First-principles data

Q: What does SevenNet-l3i5 (machine-learned potential) give for CaF2-type PtAl₂?
A: The formation enthalpy is -0.92 eV/atom.
In experiments on it, the formation enthalpy is -252 kJ/mol (quoted from the de Boer and Pretorius compilations).

Task: estimate the r2SCAN result for Mg₆PtSn₂ (space group Immm).
Answer: formation enthalpy -0.35 eV/atom

Q: What does PET-OMat-S (machine-learned potential) give for FeSnPb (space group Ima2)?
A: The formation enthalpy is 0.18 eV/atom.

Task: estimate the r2SCAN result for ZrNbP (space group Pnma).
Answer: formation enthalpy -1.20 eV/atom

Task: estimate the r2SCAN+rVV10 result for Na7AgTe4 (space group P42/nmc).
Answer: formation enthalpy -0.95 eV/atom

Q: What does r2SCAN give for Ca₄In₃Ge (space group Pmm2)?
A: The formation enthalpy is -0.59 eV/atom.

Q: What does PBEsol give for Sc₃Zn₄Si₂ (space group P6̄2m)?
A: The formation enthalpy is -0.61 eV/atom.

Q: What does r2SCANh give for BaHgS2 (space group Pmc21)?
A: The formation enthalpy is -1.42 eV/atom.

Task: estimate the r2SCAN result for CaAgAl4 (space group C2/m).
Answer: formation enthalpy -0.15 eV/atom

Q: What does r2SCAN give for ScMgZrNb₂Al₅ (space group R3̄m)?
A: The formation enthalpy is -0.40 eV/atom.

Task: estimate the r2SCAN+rVV10 result for KAgAl₂Cl₈ (space group R3̄).
Answer: formation enthalpy -1.77 eV/atom

Task: estimate the r2SCAN+rVV10 result for SrLaAsS (space group R3m).
Answer: formation enthalpy -2.09 eV/atom

Q: What does r2SCAN give for Heusler Fe₂TiGa?
A: The formation enthalpy is -0.19 eV/atom.

Task: estimate the rev-vdW-DF2 result for SnBiAsS (space group R3m).
Answer: formation enthalpy -0.26 eV/atom

Q: What does r2SCANh give for BeAl2O4 (space group Pnma)?
A: The formation enthalpy is -3.26 eV/atom.
Experiment gives BeAl2O4 (Pnma) a formation enthalpy of -2301.2 kJ/mol (orthorhombic, 298 K).

Q: What does HSE06 give for In₂Te (space group C2/m) (remark: doubtful: it includes the strain energy of another functional's geometry)?
A: The formation enthalpy is -0.21 eV/atom.
Experimentally, In2Te (orthorhombic, Pnnm) has a formation enthalpy of -79.9 kJ/mol (298 K).

Q: What does MACE-MPA-0 (machine-learned potential) give for RbLaTl₂Br₆ (space group R3)?
A: The formation enthalpy is -1.68 eV/atom.

Q: What does rMS-RPBEl give for AgNi₄Sn (space group F4̄3m)?
A: The formation enthalpy is 0.04 eV/atom.

Q: What does r2SCAN give for Gd₃Cu₄Sn₄ (space group Immm)?
A: The formation enthalpy is -0.54 eV/atom.

Task: estimate the r2SCAN+U+rVV10 result for NiCoO₃ (space group R3̄).
Answer: formation enthalpy -1.04 eV/atom

Task: estimate the r2SCAN+rVV10 result for Cs₂Pu₃S₆ (space group C2/m).
Answer: formation enthalpy -1.93 eV/atom

Task: estimate the SCAN+rVV10 result for Sn3GeC10 (space group R3m).
Answer: formation enthalpy 1.33 eV/atom

Q: What does TM give for K₃Tl₂AuO₂Te (space group P4̄m2)?
A: The formation enthalpy is -0.77 eV/atom.

Task: estimate the r2SCAN result for YbNiIn2 (space group Cmcm).
Answer: formation enthalpy -0.47 eV/atom